Computed values

compound & space group & system & theory & remark & result & observed \\
\hline
I$\bar{4}$2d CuGaS$_2$(110)/F$\bar{4}$3m BeSe(110) interface & - & - & r²SCAN+rVV10 with dielectric-dependent hybrid r²SCAN band edges & - & valence band offset of CuGaS$_2$ with respect to BeSe 0.71 eV & - \\
monoclinic NaGaGe$_2$O$_6$ & C2/c & - & r2SCAN meta-GGA & - & ε$_{inf}$ 3.29; ε$_{ionic}$ 5.76; refractive index (RI) 1.81; double refraction 0.019; normal-incidence reflectance below the band gap 0.084; clamped-ion polarisability 11.8 Å³ per formula unit & - \\
monoclinic Cu$_2$CdSnTe$_2$S$_2$ & C2 & - & r²SCAN+rVV10 & - & ρ$_{calc}$ 5.62 g cm⁻³; energy relative to the most stable decomposition products 36 meV per atom; cohesive energy 3.39 eV/atom & - \\
orthorhombic ordered In$_{0.5}$Ga$_{0.5}$N & Pmc2$_1$ & - & PBE0 & - & calculated lowest direct bandgap 2.145 eV & In0.5Ga0.5N (alloy, wurtzite, P63mc): band gap 1.75 eV (film, 295 K, optical absorption) \\
hexagonal SrY$_4$Si$_3$O$_{13}$ & P6$_3$ & - & r2SCAN meta-GGA & - & ρ$_{calc}$ 4.66 g cm⁻³; energy relative to the most stable decomposition products -7 meV per atom; cohesive energy 6.87 eV/atom & - \\
YCrF7 & P21/c & - & r²SCAN+U & - & m$_e$* 26.00 m_e & - \\
ScNb4Te4 & I4/m & - & r²SCAN+rVV10 & - & formation energy -0.5 eV/atom & - \\
tetragonal Cr$_5$B$_3$ & I4/mcm & temp. 600 K & r2SCAN meta-GGA & - & median heat-carrier MFP 65 nm; median heat-carrier speed 4.8 km/s; median τ of heat-carrying phonons 14 ps & - \\
orthorhombic V$_2$Ni & Fmmm & - & PET-OMat-S (machine-learned potential) & - & formation energy -0.1 eV/atom & - \\
trigonal Hg$_3$SnS$_2$F$_6$ & P$\bar{3}$m1 & - & HSE06 hybrid DFT & - & calculated band gap 4.5 eV & - \\
anti-Th3P4-type La$_4$Sb$_3$ & - & - & r²SCAN+rVV10 & - & pressure dependence ∂ν$_i$/∂P of the highest-frequency vibration 4.1 cm-1/GPa; Grueneisen coefficient of the highest-lying vibrational mode 1.70; lowest mode Grüneisen parameter γ$_i$, excluding modes below 50 cm-1 0.4; bulk modulus (K) 60 GPa & - \\
cubic NiPdCuSn & F$\bar{4}$3m & Mössbauer hyperfine parameters of 119Sn & r2SCAN meta-GGA & - & tin isomer shift referenced to SnO$_2$ or CaSnO$_3$ 1.34 mm/s; Sn quadrupole splitting 0.00 mm/s & - \\
hexagonal titanium arsenide & P6$_3$/mmc & uniaxially strained by +4.5% along [11$\bar{2}$0] & DFT-LDA & - & cell volume per atom 17 Å^3/atom & - \\
tetragonal CaPbSe$_2$ & P4/mmm & - & r²SCAN+rVV10 & - & mean atoms-in-molecules (AIM) charge on Ca 1.52 e; mean atoms-in-molecules (AIM) charge on Pb 0.93 e; mean atoms-in-molecules (AIM) charge on Se -1.22 e & - \\
F$\bar{4}$3m BN(100)/Fm$\bar{3}$m CrN(100) interface & - & - & r²SCAN+rVV10 with HSE06 band edges & - & valence band offset of BN with respect to CrN -0.618 eV; conduction band offset of BN with respect to CrN 3.56 eV & - \\
TaNb5BiTe & Pmm2 & - & r2SCAN meta-GGA & - & net magnetization 0.0 μB/atom & - \\
tetragonal Rb$_2$K$_2$OI$_2$ & I4/mmm & - & r²SCAN+rVV10 & - & shear elastic modulus 7 GPa; Young's modulus E 19 GPa & - \\
Cmcm LaRh(010) deposited on I4/mmm Ca$_2$ZnN$_2$(001) & - & - & r²SCAN+rVV10 & - & shortest interatomic distance across the interface 2.08 Å; interface dipole barrier 1.61 eV & - \\
Cs2Pd(N3)4 & P21/c & O on N's site, site 4e at 0.23 0.52 0.08, in equilibrium with the phases into which the crystal would decompose & r²SCAN with HSE06 band edges & - & formation energy (E$_F$ = E$_g$/2) 1.22 eV & - \\
Fm$\bar{3}$m TiN(100) deposited on Fm$\bar{3}$m BaO(100) & - & - & r²SCAN+rVV10 & this method failed a lab check: work of separation & W$_{sep}$ 0.733 J/m2 & - \\
tetragonal La$_3$Nb$_2$N$_6$(103) surface & I4/mmm & La termination above 2 N & r2SCAN meta-GGA & - & γ$_{surf}$ 1.4 J/m2 & - \\
Th3P4-type Th$_3$As$_4$ & - & - & r²SCAN+rVV10 & - & compression modulus 105 GPa & - \\
tetragonal TiCoPt$_2$ & P4/mmm & - & r2SCAN meta-GGA & - & mean atoms-in-molecules (AIM) charge on Ti 1.62 e; mean atoms-in-molecules (AIM) charge on Co 0.23 e; mean atoms-in-molecules (AIM) charge on Pt -0.92 e & - \\
orthorhombic Ti$_3$IrCu$_2$ & Cmmm & - & r2SCAN meta-GGA & - & Fermi-level DOS projected onto Ti 3d orbitals (per eV per Ti atom) 1.06; Fermi-level DOS projected onto Ir 5d orbitals (per eV per Ir atom) 0.26; Fermi-level DOS projected onto Cu 3d orbitals (per eV per Cu atom) 0.17 & - \\